Formula & Symmetry & experiment & Theory & Volume [Å³/atom] \\
\hline
FrNaPo & P4/nmm, #129 & - & r2SCAN+rVV10 & 43.3 \\
Na$_{3}$Ni$_{2}$FeO$_{6}$ & C2/m, #12 & - & r2SCAN+U & 10.1 \\
SbTeSe4 & C2/c & - & r2SCAN+D3(BJ) & 26.9 \\
HfSiO$_{4}$ (hafnium orthosilicate) & P6$_{3}$mc, #186 & HfSiO4 (I41/amd): volume = 10.73 Å³/atom (diffraction) & HSE06 hybrid DFT & 22.9 \\